{"formula": "Au2BrI", "sg": "P-421m", "case": "-1% uniaxial strain along [110]", "xc": "r²SCAN+D3(BJ)", "lowest optical-branch frequency at the BZ center (negative for an imaginary mode) [cm^-1]": 18.94}
{"formula": "CrGaBr₂F", "sg": "P4/mmm, tetragonal", "case": "spins alternating (110) planes", "xc": "HSE06", "magnetic moment per atom [μB/atom]": 0.00}
{"formula": "Na₅Ga₃F₁₄", "sg": "P2₁/c, monoclinic", "xc": "r2SCAN", "energy above the ground-state hull [meV atom⁻¹]": 2, "cohesive energy Ec [eV atom⁻¹]": 4.19, "ρ [g cm⁻³]": 3.65}
{"formula": "Co₃PtN", "sg": "Pm3̄m, cubic", "xc": "r2SCAN", "mean Co Bader volume [Å^3]": 9.2, "mean Pt Bader volume [Å^3]": 18.7, "mean N Bader volume [Å^3]": 8.0}
{"formula": "full-Heusler Co₂MnAl", "case": "at 300 K", "xc": "r2SCAN", "phonon frequency below which 50% of the heat is carried [cm^-1]": 144, "phonon frequency below which 90% of the heat is carried [cm^-1]": 225}
{"formula": "Rb2PuBr6", "sg": "Fm-3m", "xc": "r²SCAN+rVV10", "computed direct gap Eg^dir [eV]": 0.77, "computed Eg^SOC [eV]": 0.87}
{"formula": "(110)-oriented Sr₂Ru₃O₈ surface", "sg": "C2/m, monoclinic", "case": "10.8 Å film", "xc": "r2SCAN", "surface energy σ [J/m2]": 0.96}
{"formula": "CuH₈C₁₀O₄F₆", "sg": "P1̄, triclinic", "xc": "r²SCAN+rVV10", "width of the fully spin-polarized energy window below the VBM [eV]": 0.33, "energy separation between the spin-up and spin-down conduction band minima [eV]": 0.87}
{"formula": "Ba₂Cu₂PAs", "sg": "P6̄m2, hexagonal", "xc": "PET-MAD-S 1.6 (machine-learned potential)", "ΔEf [eV atom⁻¹]": -0.91}
{"formula": "Fr2PdF5", "sg": "P4/mmm", "case": "-0.5% biaxial strain in the (001) plane", "xc": "PET-MAD-S 1.6 (machine-learned potential)", "strain energy [meV atom⁻¹]": 0.143, "mean biaxial stress (tension positive) [GPa]": -0.209}
{"formula": "calcium zinc oxysulfide", "sg": "Pca2₁, orthorhombic", "experiment": "CaZnOS (hexagonal, P63mc): density = 3.66 g/cm³ (calculated from lattice parameters)", "xc": "r2SCAN", "energy above the ground-state hull [meV atom⁻¹]": 53, "cohesive energy Ec [eV atom⁻¹]": 4.39, "ρ [g cm⁻³]": 3.61}
{"formula": "Mg2VO3", "sg": "Immm", "xc": "r²SCAN+U and HSE06", "strongest infrared line wavenumber [cm^-1]": 446, "integrated IR intensity (strongest peak) [km/mol]": 986, "total infrared intensity [km/mol]": 3459, "highest infrared-active longitudinal optical mode frequency [cm^-1]": 702}
{"formula": "potassium tetraselenotungstate", "sg": "Pnma, orthorhombic", "xc": "r²SCAN+rVV10", "cell volume per atom [Å^3/atom]": 30.8}
{"formula": "RbNaPbO3", "sg": "C2/c", "xc": "r2SCAN", "cell volume per atom [Å^3/atom]": 17.3}
{"formula": "CuNOF₄", "sg": "P1̄, triclinic", "xc": "r²SCAN+rVV10", "cell volume per atom [Å^3/atom]": 12.2}
{"formula": "Li₈Sb₂Te", "sg": "Immm, orthorhombic", "xc": "r2SCAN", "computed direct gap Eg^dir [eV]": 1.31, "computed Eg^SOC [eV]": 1.18}
{"formula": "Sr₄Nb₂O₉", "sg": "P6₃/m, hexagonal", "xc": "HSE06, of the electrons alone, at long wavelengths", "birefringence": 0.107, "index of refraction": 1.839}
{"formula": "CdCuAg₄", "sg": "C2/m, monoclinic", "xc": "r2SCAN", "cell volume per atom [Å^3/atom]": 16.8}
{"formula": "(001)-oriented YAlB₄ surface", "sg": "Pbam, orthorhombic", "xc": "r2SCAN", "surface energy σ [J/m2]": 1.94}
{"formula": "V2Te", "sg": "P4/nmm", "xc": "rVV10", "lowest optical-branch frequency at the BZ center (negative for an imaginary mode) [cm^-1]": 31.35}
{"formula": "C₇H₈N₂O₂", "sg": "P1̄, triclinic", "experiment": "a = 4.462, b = 9.275, c = 10.541 Å (single crystal, 223 K, single-crystal X-ray diffraction, on the paper's own axes)", "xc": "rVV10", "unit-cell parameter a [Å]": 4.308, "ρ [g cm⁻³]": 1.465, "nearest-neighbor distance averaged over all atoms [Å]": 1.145}
{"formula": "Tl₂SnO₃", "sg": "Pnma, orthorhombic", "xc": "r2SCAN", "average partial charge on thallium by Bader partitioning [e]": 0.67, "average partial charge on tin by Bader partitioning [e]": 2.49, "average partial charge on oxygen by Bader partitioning [e]": -1.28}
{"formula": "InAlP₂", "sg": "I4̄2d, tetragonal", "xc": "r2SCAN", "bulk elastic modulus [GPa]": 79}
{"formula": "C₄H₈N₁₆O₂", "sg": "P1̄, triclinic", "xc": "r²SCAN+rVV10", "energy above the ground-state hull [meV atom⁻¹]": 469, "cohesive energy Ec [eV atom⁻¹]": 4.25, "ρ [g cm⁻³]": 1.84}
{"formula": "HoCd", "sg": "Pm3̄m, cubic", "xc": "r2SCAN", "unscreened plasma energy of the conduction electrons [eV]": 4.43, "lowest plasmon energy [eV]": 12.49, "absorptance averaged over the solar spectrum in the opaque limit [%]": 47, "visible transmittance T_vis at a film thickness of 10 nm [%]": 30, "mean interband ε″ (800–2500 nm)": 15}
{"formula": "Tl₆Ti₂O₇", "sg": "R3̄, rhombohedral", "xc": "DD-r²SCANH with spin-orbit coupling", "Eg^dir − Eg (DD-r2SCANH) [eV]": 0.17}
{"formula": "Ti₃Ni₅P₄", "sg": "Pm, monoclinic", "xc": "r2SCAN", "(ρλ)_max (worst transport axis) [×10⁻¹⁶ Ω m²]": 40.6}
{"formula": "ScZr₂Ru₄Al", "sg": "R3̄m, rhombohedral", "xc": "r2SCAN", "ε1 at 633 nm": 11, "dielectric loss factor ε″ at 633 nm wavelength": 15}
{"formula": "Ca3HfSn2N6", "sg": "C2/m", "xc": "MS0", "cell volume per atom [Å^3/atom]": 13.2}
{"formula": "Sr6In2NF", "sg": "Fm-3m", "xc": "r²SCAN+rVV10", "Sr 4d PDOS at EF (states/eV/Sr atom)": 0.28, "In 5s PDOS at EF (states/eV/In atom)": 0.010, "In 5p PDOS at EF (states/eV/In atom)": 0.76, "N 2p PDOS at EF (states/eV/N atom)": 0.009, "F 2p PDOS at EF (states/eV/F atom)": 0.003}
{"formula": "Pt₂In₃Sn", "sg": "Pn3̄m, cubic", "xc": "r2SCAN", "bulk elastic modulus [GPa]": 110}
{"formula": "niobium triselenide", "sg": "P2₁/m, monoclinic", "xc": "r²SCAN+rVV10", "average partial charge on niobium by Bader partitioning [e]": 1.67, "average partial charge on selenium by Bader partitioning [e]": -0.56}